vdW-DF3-opt2 run on Br2 Ir1 O1 in Immm finished: mass density = 7.38 g/cm3, ΔE vs. competing phases = 135 meV per atom, N(EF) = 0.63 per eV per atom
PET-OMat-S (machine-learned potential) run on Mo3 N4 Ti1 in Pm-3m finished: frequency of the lowest Γ-point optical mode (negative values denote imaginary frequencies) = -376.6 1/cm
r²SCAN run on C2 Ni1 V2 in I4/mmm finished: mass density = 6.36 g/cm3, ΔE vs. competing phases = 41 meV per atom, cohesion energy = 6.29 eV atom⁻¹, N(EF) = 0.44 per eV per atom
r²SCAN run on Ir1 Mg1 Si1 in Pnma finished: mass density = 8.81 g/cm3, cohesion energy = 5.26 eV atom⁻¹, N(EF) = 0.35 per eV per atom
PBE+D3(BJ) run on CrSiTe3 (chromium silicon tritelluride) in R-3, 2D form, 1-layer finished: cleavage energy = 0.4 J/m^2
r2SCAN+rVV10 run on H2 Mg4 O6 Zn1 in P-3m1 finished: V/N = 9 A^3/atom
r²SCAN run on NaSrZn2Ge2 in P-3m1 finished: V/N = 23 A^3/atom
r²SCAN run on H6 Li2 Na1 Sr1 in Fm-3m finished: mass density = 2.09 g/cm3, cohesion energy = 2.26 eV atom⁻¹, N(EF) = 0.206 per eV per atom
PBEsol run on CaPd2Si2 in I4/mmm, on the lattice of CaNi2Si2 finished: out-of-plane (c-axis) ρλ product = 10.61 10⁻¹⁶ Ω m²
Buckingham (force field) run on rutile (titanium(IV) oxide), (001) plane strained biaxially by -2% finished: frequency of the lowest Γ-point optical mode (negative values denote imaginary frequencies) = 102.8 1/cm
r²SCAN run on Mg2Hf5O12 in P1 finished: mass density = 8.72 g/cm3, ΔE vs. competing phases = 36 meV per atom, cohesion energy = 7.24 eV atom⁻¹
r²SCAN run on Al1 S4 V2 in I41/amd finished: theoretical minimum direct energy gap = 0.33 eV
PBEsol, at 300 K with vibrations run on γ-TiAl in P4/mmm finished: vibrationally corrected PBEsol equilibrium volume at 300 K = 15.95 A^3/atom
r2SCAN+rVV10 run on CaC2-type barium dioxide finished: mass density = 5.74 g/cm3, ΔE vs. competing phases = -218 meV per atom, cohesion energy = 4.81 eV atom⁻¹ [experiment: density = 5.43 g/cm³ (tetragonal)]
r²SCAN run on antiperovskite Ni3ZnN finished: mass density = 8.21 g/cm3, ΔE vs. competing phases = -8 meV per atom, cohesion energy = 4.22 eV atom⁻¹, N(EF) = 0.48 per eV per atom
PBEsol+D3(BJ) run on As2 Ca2 Zn1 in I4/mmm finished: V/N = 26 A^3/atom
r2SCAN+rVV10 run on Ge1 I6 Th1 in P-31c finished: E_f = -0.9 eV atom⁻¹
r2SCAN+rVV10 run on Cr1 Li2 Mo1 O4 in Pmc21 finished: mass density = 5.27 g/cm3, ΔE vs. competing phases = 134 meV per atom, cohesion energy = 5.21 eV atom⁻¹, N(EF) = 0.05 per eV per atom
RPBE run on Al1 Cu2 Ru1 in P-3m1, constrained to the AgCu2Al lattice (remark: doubtful) finished: avg. Fermi velocity vF = 2.810 10⁵ m/s
r²SCAN run on RbAuBr4 in P21/c finished: mass density = 4.80 g/cm3, ΔE vs. competing phases = -30 meV per atom, cohesion energy = 2.47 eV atom⁻¹ [experiment: RbAuBr4 (phase not stated): density = 4.92 g/cm³ (pycnometry)]
r2SCAN+U+rVV10 run on Cl6 Mo1 Sn1 in P2 finished: E_f = -1.2 eV atom⁻¹
a learned potential, Reuss's bound at 300 K, on a structure that the potential relaxed and DFT didn't run on La1 Si2 Tc2 in I4/mmm finished: KR (300 K, MLIP) = 133.4 GPa
r²SCAN run on Cu2 Sn1 in I4/mmm finished: E_f = 0.1 eV atom⁻¹
PBEsol run on cubic barium metastannate in Pm-3m, 10 GPa finished: V/N = 13 A^3/atom [experiment: BaSnO3 (Pm-3m) at ambient pressure: volume = 13.87 Å³/atom (diffraction)]